Simulation summary

formula; space group; method; remark; result; experiment
Cu3Ba2O4Br2; I4/mmm, #139; r2SCAN meta-GGA; -; cell volume per atom 20.7 Å³ per atom; volume = 20.31 Å³/atom (diffraction)
CrTi4; I4/m, #87; HSE06 hybrid DFT; -; cell volume per atom 16.1 Å³ per atom; -
MgRh2Al3; Cmcm; r2SCAN meta-GGA; -; cell volume per atom 17.4 Å³ per atom; -
InCuS2; Pna21, #33; r2SCAN meta-GGA; -; "spontaneous polarization 60.6 μC/cm2; ferroelectric switching barrier (upper bound) 151 meV per atom; potential-well depth of the polar phase (upper limit) 151 meV per atom; upper limit of the intrinsic coercive field 31.5 MV/cm; excess energy of the non-polar reference phase over the polar crystal 151 meV per atom"; -
Pr7SrCs24O24(11-2) surface; Cm, #8; r2SCAN meta-GGA; perhaps lowered by a distortion; E_surf 0.22 J/m^2; -
monolayer ZrSe3 contacted by W (110); -; r2SCAN+rVV10; the sheet didn't stay whole; "work of separation without relaxation 2.27 J/m^2; out-of-plane spacing between the 2D layer and the electrode 2.32 Å; contact work function 5.09 eV; ΔE_vac on adding the sheet -0.162 eV"; -
Ta2TiVO8; Cmmm; HISS; doubtful; calculated electronic band gap 1.72 eV; -
IrSi3P3; P1; r2SCAN meta-GGA; -; "C24 -2.4 GPa; C25 18.4 GPa; C26 21.8 GPa; C34 -15.7 GPa; C35 -19.4 GPa; C36 -29.4 GPa"; -